Computed values

CsRb2LaF6 (space group C2/m) by DFT-HSE06 => theoretical energy band gap 7.58 eV
Fe2AsI8 (space group Cm) by r²SCAN+U+rVV10 => enthalpy of formation -0.22 eV atom⁻¹
InGa3 (space group Cmcm) by DFT-r2SCAN => EFG Vzz (In) 3.92 ×10²¹ V/m², EFG asymmetry parameter η at the In site 0.63, In quadrupolar coupling constant CQ (absolute value) 73.3 MHz, highest-frequency In NQR line 11.8 MHz
Fd-3m LaPt2(110) on Im-3 IrSb3(110) by r²SCAN+rVV10 => minimum interfacial distance 2.62 Å
CrPd9Te2 (space group P4/mmm) by DFT-r2SCAN => atomic volume 16.1 Å³/atom
CuTiO2 (space group C2/m) by r²SCAN+U => enthalpy of formation -2.19 eV atom⁻¹
La2CdAs4 (space group P21) by DFT-r2SCAN => theoretical energy band gap 0.00 eV
Ba2Co(AsO4)2 (space group P-1) by r²SCAN+U => avg. Bader vol. (Ba) 25.1 Å^3, avg. Bader vol. (Co) 9.6 Å^3, avg. Bader vol. (As) 7.9 Å^3, avg. Bader vol. (O) 16.8 Å^3
CdBeTe2 (space group I-42d), Cd_Te center by DFT-HSE06 => (-/2-) defect level above the top of the valence band 2.37 eV, (-/2-) defect level below the bottom of the conduction band 0.36 eV
La5NS4 (space group R-3m) by DFT-r2SCAN => bulk modulus K 91 GPa
YPd3Au3 (space group R-3) by DFT-r2SCAN => 4d orbital population per Y atom (occupied states) 2.0, band center ε_4d − EF of occupied Y states -3.34 eV, 4d orbital population per Pd atom (occupied states) 9.4, band center ε_4d − EF of occupied Pd states -2.52 eV, 5d orbital population per Au atom (occupied states) 9.7, band center ε_5d − EF of occupied Au states -4.47 eV
Cd3Be2Se4Te (space group R3m) by DFT-HSE06 => atomic volume 25.2 Å³/atom
YSc2Se3 (space group P-3m1) by DFT-PBEsol => theoretical density 5.55 g/cm^3, ΔE vs. competing phases 31 meV/atom, density of states at the Fermi level 0.55 per eV per atom
ScSbS3 (space group P2_1/m) by DFT-r2SCAN => enthalpy of formation -1.21 eV atom⁻¹
ScHfZn2 (space group P4/mmm) by DFT-r2SCAN => Hf quadrupolar coupling constant CQ (absolute value) 470 MHz, highest-frequency Hf NQR line 101 MHz, EFG Vzz (Zn) -0.29 ×10²¹ V/m², EFG asymmetry parameter η at the Zn site 0.00, Zn quadrupolar coupling constant CQ (absolute value) 0.856 MHz, highest-frequency Zn NQR line 0.257 MHz
Ba10CaLa (space group I4/mmm) by DFT-HSE06 => transverse acoustic velocity vT in polycrystalline form 1.175 km/s, Debye temperature ΘD from the average sound velocity 98.42 K
a-Mo–W–B–N (44 at.% Mo, 6 at.% W, 40 at.% B and 10 at.% N) by DFT-r2SCAN (remark: a learned potential made the glass; not converged) => S(300 K) -2.6 μV/K
tellurium (Te) (space group C2/m) by r²SCAN+rVV10 => Te 5s contribution to N(EF) in states per eV per Te atom 0.009, Te 5p contribution to N(EF) in states per eV per Te atom 0.15
Ba3AlSb3 (space group Cmce) by r²SCAN with spin–orbit coupling (remark: The undoped crystal's own electrons and holes change the coefficient by 10 μV/K or more up to 10¹⁸ per cm³ at 600 K and up to 10¹⁹ at 900 K, and the second set's often at heavier doping and lower temperature too. Those values hang on the gap, and on giving electrons and holes the same relaxation time. r2SCAN usually makes a gap too narrow. HSE06 gives these bands a gap of 0.80 eV) => relaxation-time-normalized electrical conductivity of the undoped crystal parallel to the a axis at 300 K 5.2e-06 ×10¹⁸ per Ω m s, relaxation-time-normalized electrical conductivity of the undoped crystal parallel to the a axis at 600 K 0.0068 ×10¹⁸ per Ω m s, relaxation-time-normalized electrical conductivity of the undoped crystal parallel to the a axis at 900 K 0.089 ×10¹⁸ per Ω m s, b-axis electrical conductivity per relaxation time σ/τ of the undoped material at 300 K 6.7e-06 ×10¹⁸ per Ω m s, b-axis electrical conductivity per relaxation time σ/τ of the undoped material at 600 K 0.010 ×10¹⁸ per Ω m s, b-axis electrical conductivity per relaxation time σ/τ of the undoped material at 900 K 0.15 ×10¹⁸ per Ω m s
cubic LaTe(100)/orthorhombic PbCl2(100) stack by r²SCAN+rVV10 => minimum interfacial distance 2.85 Å, interface dipole -1.50 eV
AgIrS2 (space group P2/c) by DFT-r2SCAN => theoretical Eg^dir (with SOC) 1.04 eV
Y3Ag2Ga (space group P4/mmm) by DFT-r2SCAN => bare plasma frequency ωpl 3.50 eV, Fermi velocity vF (rms) 4.44 ×10⁵ m/s, λ × ρ0 19.1 ×10⁻¹⁶ Ω m², ωp,min 3.06 eV, maximum plasma energy ħω_p 3.70 eV, ρ0λ along the best axis 17.4 ×10⁻¹⁶ Ω m²
K6B2AsP3 (space group P1) by DFT-r2SCAN => a 6.472 Å, b-axis lattice constant 6.490 Å, c lattice constant 9.063 Å, theoretical density 1.989 g/cm^3, average nearest-neighbor distance 2.462 Å
VRh5Ir6 (space group Immm) by DFT-r2SCAN => EFG Vzz (V) 0.57 ×10²¹ V/m², EFG asymmetry parameter η at the V site 0.25, V quadrupolar coupling constant CQ (absolute value) 0.718 MHz, highest-frequency V NQR line 0.153 MHz
CuVO4 (space group Imma) by r²SCAN+U => atomic volume 10.9 Å³/atom
Y3Au2In9 (space group Immm) by DFT-r2SCAN => R(450 nm) 63 %, R(550 nm) 61 %, R(633 nm) 63 %, R(650 nm) 63 %
ZnGa2Te2Se2 (space group C2) by r²SCAN+rVV10 => minimum gallium–selenium bond distance d_min 2.44 Å, minimum zinc–selenium bond distance d_min 2.49 Å, minimum gallium–tellurium bond distance d_min 2.60 Å
YPo (space group Fm-3m), Bi substituting for Po, 6.25% Bi by BEEF-vdW => average DOS within approximately ±0.4 eV of the Fermi level 0.708 states/eV per atom
C18H20N6O10 (space group C2) by r²SCAN+rVV10 => 11 component of the elastic stiffness tensor in Voigt notation 49.4 GPa, 12 component of the elastic stiffness tensor in Voigt notation 14.1 GPa, 13 component of the elastic stiffness tensor in Voigt notation 18.1 GPa, 22 component of the elastic stiffness tensor in Voigt notation 28.6 GPa, 23 component of the elastic stiffness tensor in Voigt notation 12.7 GPa, 33 component of the elastic stiffness tensor in Voigt notation 21.4 GPa
Rh4GaAlSn2 (space group Pmmm) by DFT-HSE06 => lowest q = 0 optical phonon frequency ν_opt (minus sign if imaginary) 73.71 cm^-1
ZrIrBe (space group P-62m) by DFT-r2SCAN => enthalpy of formation -0.84 eV atom⁻¹
Cu2ZnGeTe4 (space group I-42m) by DFT-PBEsol => lowest q = 0 optical phonon frequency ν_opt (minus sign if imaginary) 51.28 cm^-1, mean phonon thermal conductivity κph at a temperature of 300 K 10.53 W/(m·K), κL (⊥ c, 300 K) 11.03 W/(m·K), phonon thermal conductivity along the c-axis at 300 K 9.550 W/(m·K), directionally averaged lattice thermal conductivity at 300 K without isotope scattering 10.83 W/(m·K); vs experiment: thermal conductivity 3.8 W/(m K) (295 K, less the electrons' part, room-temperature lattice conductivity)